DFT results

r²SCAN gives Y₆In₂O (Fm3̄m) a bulk modulus of 65 GPa.
r²SCAN predicts that Ba2Ca2Ni3C5 (C2/m) has a bulk modulus of 71 GPa.
MACE-MPA-0 (machine-learned potential) gives W₂NbMo₅ (C2/m) a bulk modulus of 312 GPa.
r²SCAN gives sphalerite zinc monoselenide a bulk modulus of 65 GPa. Experimentally, it has a bulk modulus of 62.4 GPa (zincblende).
r²SCAN gives Mg₃Pt₄Zn (I4/mmm) a bulk modulus of 151 GPa.
PBEsol gives Hg₆S₂Te₃Se (P1) a bulk modulus of 48 GPa.
r²SCAN predicts that wulfenite (lead molybdenum oxide) has a bulk modulus of 76 GPa. Measurements on it find a bulk modulus of 64 GPa (scheelite, single crystal, single-crystal x-ray diffraction up to 4 GPa).
r²SCAN gives CsNaAu2 (Pnma) a bulk modulus of 21 GPa.
PET-MAD-S 1.6 (machine-learned potential) predicts that SrAgZnAl₂ (Imm2) has a bulk modulus of 55 GPa.
r²SCAN predicts that ScFe₅Al₇ (Imm2) has a bulk modulus of 128 GPa.
r²SCAN gives Sr₂AuAl₇ (P4mm) a bulk modulus of 66 GPa.
r²SCAN predicts that Zn₃Mo₂O₉ (P2₁/m) has a bulk modulus of 51 GPa.